Computed values

H-phase Ti₂AlN, +1% (0001) biaxial strain / DFT-r2SCAN / resistivity ρ at 300 K: 18 μΩ cm [experimental value: unstrained Ti2AlN (P63/mmc): resistivity = 39 μΩ cm (295 K)]
Au₃Cd (space group I4/mmm, No. 139) / DFT-PBEsol / resistivity ρ at 300 K: 5 μΩ cm
ZrTaC2 (space group P4/mmm) / DFT-r2SCAN / resistivity ρ at 300 K: 20 μΩ cm
B2 CuZn / DFT-PBEsol / resistivity ρ at 300 K: 4 μΩ cm [experimental value: resistivity = 5 μΩ cm]